According to GW (G₀W₀@r2SCAN), Pb2ZrTiO6 [Cm] has a calculated min. direct gap of 4.36 eV, a Z factor at the valence band edge of 0.77, a quasi-particle pole strength at the conduction band bottom of 0.78, a calculated band gap with SOC of 4.15 eV and a calculated smallest direct gap including spin–orbit coupling (SOC) of 4.15 eV.
At the HSE06 level, CaTi2O(PO4)2 [Pnma] shows a calculated min. direct gap of 2.26 eV.
At the r2SCAN+rVV10 level, Fr5Br4F [I4] shows a calculated min. direct gap of 4.27 eV, a calculated band gap with SOC of 4.02 eV and a calculated smallest direct gap including spin–orbit coupling (SOC) of 4.10 eV.
At the HSE06 level, SrGeOS2 [P212121] shows a calculated min. direct gap of 4.39 eV and a calculated band gap with SOC of 4.39 eV. Experiment gives it a band gap of 3.9 eV (298 K, UV-vis diffuse reflectance).
At the HSEsol level, Mg2ZnO3 [P-3m1] shows a calculated min. direct gap of 5.20 eV and a theoretical density of 4.86 g/cc.
According to HSE06, Cs2VBr5Cl [Fmm2] has a calculated min. direct gap of 1.77 eV.
At the r2SCAN level, Y2Sc4S9 [P-3c1] shows a calculated min. direct gap of 2.34 eV.
According to GW (G₀W₀@r2SCAN), avogadrite (KBF4) has a calculated min. direct gap of 13.83 eV, a Z factor at the valence band edge of 0.84 and a quasi-particle pole strength at the conduction band bottom of 0.92.
According to HSE06, CaSb2F8 [C2/m] has a calculated min. direct gap of 5.98 eV, a calculated band gap with SOC of 5.78 eV and a calculated smallest direct gap including spin–orbit coupling (SOC) of 5.94 eV.
At the r2SCAN level, Rb3In3RuO8 [R-3m] shows a calculated min. direct gap of 0.58 eV.
At the HSE06 level, C14H14N2O4Zn [P-1] shows a calculated min. direct gap of 3.80 eV and a calculated band gap with SOC of 3.75 eV.
According to HSE06, Sr3ZnNb2O9 [P-3m1] has a calculated min. direct gap of 4.63 eV and a calculated band gap with SOC of 4.32 eV.